Computed values

With r²SCAN, we obtain for ZrNiIn (space group P-62m) a colour parameter L* of 80, a CIELAB red-green coordinate a* of 0.00, a b* value of 2 and a C*ab of 2.

With r²SCAN, we obtain for YScZn2 (space group P4/mmm) a calculated electronic band gap of 0.0 eV.

Calculations on the I_Br defect in Ag3Br2Cl2 (space group P-1) (on 1 of 10 sublattice sites) with HSE06 yield a density of electronic states g(E) within roughly 0.4 eV on either side of the Fermi level of 0.252 states/eV per atom.

Calculations on VPt7 (space group I4/mmm) with r²SCAN yield a V 3d PDOS at EF (states/eV/V atom) of 1.68 and a Pt 5d PDOS at EF (states/eV/Pt atom) of 1.03.

With HSE06, we obtain for CaBr4 (space group P-1) a calculated minimum vertical gap between the valence and conduction bands of 2.95 eV and a calculated SOC-corrected band gap of 2.87 eV.

With HSE06, we obtain for a neutral N interstitial in Y3SeS2 (space group P-3m1) (24-atom cell) a density of electronic states g(E) within roughly 0.4 eV on either side of the Fermi level of 0.341 states/eV per atom.

Calculations on In6S7 (space group P21/m) with HSE06 yield a calculated minimum vertical gap between the valence and conduction bands of 0.81 eV. In the lab, it shows a band gap of 0.75 eV (intrinsic dark conductivity).

With r²SCAN, we obtain for the C_N defect in h-BN a (+1/0) CTL above the VBM of -0.17 eV and an acceptor ionization energy (0/-1) of 1.93 eV.

With r²SCAN, we obtain for Mg4Ni2Sn5 (space group P2/m) an unscreened plasma frequency of 5.69 eV, an rms band velocity at the Fermi level of 8.57 ×10⁵ m/s, a resistivity–mean free path product (ρλ) of 14.1 ×10⁻¹⁶ Ω m², a plasma frequency along the direction where it is lowest of 4.17 eV, a maximum plasma frequency of 7.63 eV and a resistivity scaling figure of merit ρλ for the best axis of 9.08 ×10⁻¹⁶ Ω m².

With HSE06, we obtain for Rb2CoMnS4 (space group Fddd) a calculated electronic band gap of 0.7 eV.

With r²SCAN+U shifted to the HSE06 gap, we obtain for KNa2BaFeTi3Si4O18 (space group P1) a direct-transition absorption onset at α = 1 × 10⁴ cm⁻¹ of 4.01 eV, a calculated energy difference ΔE (absorption onset minus band gap) of 0.03 eV, a direct-transition absorption onset at α = 10 × 10⁴ cm⁻¹ of 4.48 eV, a direct absorption coefficient at 589 nm of 0.00 per μm and a limiting efficiency of a 0.5-micrometre-thick solar cell based on the direct absorption spectrum of 0.0 %.

Calculations on CB electrons in CdBeSe2 (space group Cm) with HSE06+SOC yield a thermoelectric power (TEP) at 600 K with doping of 1e+18 per cubic centimetre of -367 μV/K, a thermoelectric power (TEP) at 600 K with doping of 1e+19 per cubic centimetre of -181 μV/K and a thermoelectric power (TEP) at 600 K with doping of 1e+20 per cubic centimetre of -57 μV/K.

With r²SCAN+rVV10, we obtain for amorphous Si18Te82 (remark: a learned potential made the glass) a site-averaged Si Born charge of 2.09 e and a site-averaged Te Born charge of -0.46 e.

Calculations on an Er substitutional on Ag in AgCuAl2O4 (space group P-6m2, no. 187) with r²SCAN with HSE06 band edges (remark: further charges may be stable; 4f levels left out) yield a (+2/+1) CTL above the VBM of 1.10 eV, a (+2/+1) CTL below the CBM of 1.24 eV, a (+1/0) CTL above the VBM of 1.60 eV and a donor ionization energy (+1/0) of 0.74 eV.

With PET-OMAD-S+D3(BJ) (machine-learned potential), we obtain for CaZnSi2N4 (space group I-4) a VRH shear modulus G of 68.90 GPa, an E_Hill of 181.0 GPa, a c11 of 319.8 GPa, a c12 of 109.9 GPa, a c13 of 145.9 GPa and a c33 of 146.4 GPa.

With r²SCAN+rVV10, we obtain for Pt2TeSe3 (space group C2/m) a 5d orbital population per Pt atom (occupied states) of 8.5, an occupied Pt 5d band center relative to the valence band maximum of -4.25 eV, a 5s orbital population per Te atom (occupied states) of 1.9, an occupied Te 5s band center relative to the valence band maximum of -11.79 eV, a 5p orbital population per Te atom (occupied states) of 4.0 and an occupied Te 5p band center relative to the valence band maximum of -3.54 eV.

With r²SCAN, we obtain for Ti4WIr5 (space group P4/mmm) a bulk modulus B0 of 266 GPa.

With r²SCAN, we obtain for BaAg3Ga (space group Fmm2) a Ba 5d PDOS at EF (states/eV/Ba atom) of 0.61, an Ag 4d PDOS at EF (states/eV/Ag atom) of 0.042, a Ga 4s PDOS at EF (states/eV/Ga atom) of 0.063 and a Ga 4p PDOS at EF (states/eV/Ga atom) of 0.85.

Calculations on SrCaCuO3 (space group Imm2) with r²SCAN+SOC yield a mL(Cu) with spins along the c direction of 0.016 μB and a Cu orbital magnetic moment (spin quantization axis along b) of 0.016 μB.

Calculations on the Ti_Al defect in Rh2O3(II)-type Al2O3 with r²SCAN with HSE06 band edges yield a 0–0 transition energy for hole capture starting from charge state 0 of 4.18 eV, a dFC (hole capture, initial charge state 0) of 1.11 eV, an average vibrational quantum for hole capture by a center of charge 0 of 86 meV, a S (Huang–Rhys, lower bound) for h⁺ capture at q = 0 of 12.9, a classical energy barrier for hole capture by multiphonon emission at charge 0 of 2.13 eV and a peak emission energy Eem for hole capture at charge 0 (if radiative) of 3.07 eV.

With r²SCAN+rVV10, we obtain for a P6_3/mmc molybdenum ditelluride (0001)/Fm-3m germanium telluride (100) stack an interfacial work of separation of 0.38 J/m^2, a shortest nearest-neighbour distance across the interface of 3.80 Å and an interface dipole barrier of 0.00 eV.

With r²SCAN, we obtain for ScCu2Zn9 (space group P6/mmm) an intensity reflection coefficient at 450 nm of 64 %, an intensity reflection coefficient at 550 nm of 67 %, an intensity reflection coefficient at 633 nm of 68 % and an intensity reflection coefficient at 650 nm of 68 %.

Calculations on BiCu2GaSe4 (space group I-42m) with r²SCAN+rVV10 shifted to the HSE06 gap yield a calculated energy difference ΔE (absorption onset minus band gap) of 0.87 eV, a direct-transition absorption onset at α = 10 × 10⁴ cm⁻¹ of 2.19 eV, a direct absorption coefficient at 589 nm of 7.6 per μm and a limiting efficiency of a 0.5-micrometre-thick solar cell based on the direct absorption spectrum of 11.0 %.

With AM05, we obtain for V4Pd3Pt (space group Fmm2) a calculated electronic band gap of 0.0 eV.

With HSE06, we obtain for NaLi2AcP2 (space group P-3m1) (uniaxial [0001] strain of -0.8%) an a-axis lattice constant of 4.397 Å, a length of lattice vector c of 7.167 Å, a volumetric mass density of 4.510 g/cc, an average distance from each atom to its closest neighbor of 2.736 Å, a min. P–1NN distance of 2.633 Å and a d_max from P to its first coordination shell of 3.149 Å.

With r²SCAN, we obtain for the W_Si defect (4-fold site) in Pt2Si3 (space group P6_3/mmc) (on 1 of 18 sublattice sites) a substitutional energy of 2.6 eV.

Calculations on ScRh2Sn2 (space group Pmmn) with r²SCAN yield a spin polarization of the current (negative for minority spin) of 0.00 %, a minimum plasma frequency over all directions of 2.59 eV, a largest principal plasma frequency of 4.50 eV, a bulk resistivity times mean free path, ρ0λ of 21.7 10⁻¹⁶ Ω m², a best-axis ρλ product of 16.1 10⁻¹⁶ Ω m² and a worst-axis ρλ product of 45.8 10⁻¹⁶ Ω m².

Calculations on Ba7Al4Sn9 (space group Fmm2) with r²SCAN yield a formation energy of -0.6 eV per atom.

With r²SCAN, we obtain for Sc3SiS2 (space group Immm) a shear modulus μ of 66 GPa and a Young modulus of 160 GPa.

Calculations on C9H7I2Mo (space group P-1) with r²SCAN+rVV10 yield a shear modulus μ of 6.4 GPa, a Young modulus of 16.2 GPa, a Poisson ratio (ν) of 0.26, a volumetric mass density of 3.11 g/cc, a bulk modulus −V(∂P/∂V) of 10.7 GPa and a universal anisotropic index of 1.7.

With r²SCAN, we obtain for Ba2Ga(OH)7 (space group C2/c) an energy above the convex hull of 0.0 meV per atom, an atomization energy per atom of 4.28 eV per atom and a volumetric mass density of 4.15 g/cc.

With r²SCAN, we obtain for Ba3PtAu (space group C2/m) a VLT (10 nm film) of 59 %, a width of the hyperbolic region of 0.00 eV and an absorptive part ε2 of the interband dielectric function averaged from 800 to 2500 nm of 26.